Simulation summary

| Crystal | Space group | Case | Functional | Remark | Theoretical energy band gap [eV] | measured |
|---|---|---|---|---|---|---|
| B2 burnt lime | - | - | HSEsol | - | 4.4 | CaO (Fm-3m): band gap 7.0 eV |
| I4InLiNa2 | Cmcm | - | r2SCAN+rVV10 | - | 3.4 | - |
| Br6CaNaNp | P-31c | - | HSE | - | 3.7 | - |
| Al4N3P | Pm | biaxial ε∥ = -1.5%, (001) plane | TPSS | - | 0.5 | - |
| Mg4SeTe3 | R3m | - | HISS | - | 3.2 | - |
| AuCs3I2 | Immm | - | HSE | - | 3.8 | - |
| NaSr2PuTe4 | P2/m | - | r2SCAN+rVV10 | - | 0.6 | - |
| InP | P42/mnm | - | r2SCAN+D3(BJ)-ATM | - | 1.2 | InP (phase not stated): band gap 1.35 eV (direct, approximate) |
| BiNaO6Ta2 | Fm-3m | - | WC | - | 0.0 | - |
| Ca5Ga4Zn | P4/mmm | - | r²SCAN | - | 0.0 | - |
| Nb2O7PbRb2 | Imm2 | - | r²SCAN | - | 3.0 | - |
| Sm3AuO6 | P-1 | - | HSE | 4f levels left out | 3.6 | - |
| Cs2Cu3F12Zr | P21/m | - | r2SCAN+U | - | 2.6 | - |
| GaY3Zn2 | P-3m1 | - | HSEsol | - | 0.0 | - |
| Sr2SiO4 | Fddd | - | HSE | - | 5.7 | - |
| Cl6Cs2KRu | Fm-3m | - | HSE | - | 2.0 | - |